Simulation summary

compound; symmetry; system; functional; remark; result; expt.
trigonal CuScS2; P3m1, No. 156; -; r2SCAN; -; "dominant Raman mode frequency 100 cm^-1; percent area of the most intense Raman band 40; Raman efficiency of the strongest peak 3700 ×10⁻⁹ per cm per sr; sum of the scattering efficiencies of all Raman lines 9300 ×10⁻⁹ per cm per sr; mean ε_∞ 9.35"; -
tetragonal CaLa5In4; P4/mmm, No. 123; -; r2SCAN; -; "Ca-3d N(E_F) per eV per Ca atom 0.53; La-5d N(E_F) per eV per La atom 0.91; La-4f N(E_F) per eV per La atom 0.097; In-5s N(E_F) per eV per In atom 0.045; In-5p N(E_F) per eV per In atom 0.38"; -
GeV4Se8; Imm2; -; r2SCAN; -; "number of electrons in occupied 4s states per Ge atom 1.4; band center ε_4s − E_F of occupied Ge states -9.65 eV; number of electrons in occupied 4p states per Ge atom 2.1; number of electrons in occupied 3d states per V atom 3.7; band center ε_3d − E_F of occupied V states -1.95 eV; number of electrons in occupied 4p states per Se atom 4.5"; -
Ti2TaNbN4; I4/mmm; -; r2SCAN; -; cell volume per atom 10.1 Å^3/atom; -
TaMo2Cr; P4mm; -; r2SCAN; -; magnetic moment 0.00 μB/atom; -
MnSnRuO6; P42nm; -; r2SCAN+U; -; magnetization 0.12 T; -
GaAl2P3; Cc; temperature: 300; Boltzmann equation in PET-MAD, on a structure that the potential relaxed and DFT didn't; -; "mean LTC at 300 K (phonon Boltzmann equation, machine-learned force field) 34.23 W/(m K); κ_L along the highest-κ_L direction (BTE, MLIP, 300 K) 38.17 W/(m K); phonon thermal conductivity κ_ph in the direction where it is lowest, from the Boltzmann equation with an ML potential at 300 K 28.96 W/(m K); κ_L,max/κ_L,min at 300 K (MLIP, BTE) 1.32; isotopically pure mean κ_L at 300 K (MLIP, BTE) 34.98 W/(m K); mean relative phonon linewidth at 300 K (BTE, machine-learning potential) 0.43 %"; -
hexagonal LaFBr2; P6_3/mmc, No. 194; +0.75% axial strain in the [11-20] direction; HSE06+D3; -; lowest q = 0 optical phonon frequency ν_opt (minus sign if imaginary) 11.55 cm^-1; -
Bi2OS2; P4/nmm; +3% biaxial strain in the (110) plane, other dimensions held; HSE06+D3; -; "calculated minimum direct band gap 1.270 eV; strain energy E_s 17.48 meV per atom; direction-averaged in-plane stress σ_ip (positive for tension) 4.009 GPa"; Bi2OS2 (P4/nmm): optical gap = 0.99 eV (from a Tauc plot that assumes a direct transition, at an unstated temperature, by diffuse reflectance, on a powder)
orthorhombic V3GaN; Cmcm, No. 63; -; PBEsol+DMFT at 600 K with a fixed double counting; -; magnetic-ion contribution to the states at the poorer edge of the DMFT gap (0 if there is no gap or a wide band sets it) 0.00 %; -
tetragonal TaVPt2; P4/mmm, No. 123; -; HISS; -; "density of states within about 0.4 eV of the Fermi energy 0.331 states/eV per atom; Γ-point frequency of the computational cell's topmost phonon branch 263.2 cm^-1; ΔH_mix relative to VPt (P4/mmm) and TaPt (P4/mmm) -76.31 meV per atom"; -
monoclinic Sr2VN3; C2/c, No. 15; Ta(V) defect, 1 out of 4; HSE06; doubtful: it includes the strain energy of another functional's geometry; substitution energy 0.28 eV; -
hexagonal Sr2RuGa3; P6_3/mmc, No. 194; -; r2SCAN; -; "ħω_p (intraband, unscreened) 3.09 eV; smallest principal Drude plasma energy ħω_p 3.03 eV; energy of the lowest-lying plasmon 12.78 eV; opaque-surface solar absorptance α_sol 46 %; luminous transmittance T_lum for a 10 nm thin film 25 %; hyperbolic window width 0.00 eV"; -
LiNiGeO4; Imma; -; r2SCAN+U; -; "mean Bader basin volume V_Bader of Li 3.0 Å3; mean Bader basin volume V_Bader of Ni 7.7 Å3; mean Bader basin volume V_Bader of Ge 6.1 Å3; mean Bader basin volume V_Bader of O 12.6 Å3"; -
triclinic Rb2LiPS4; P-1, No. 2; -; r2SCAN+rVV10; -; cell volume per atom 25.6 Å^3/atom; -
orthorhombic CuAlTeS; I2_12_12_1, No. 24; -; HSE06+SOC; -; Seebeck coefficient at zero doping and 900 K with 1/τ(E) ∝ DOS(E) -904 μV/K; -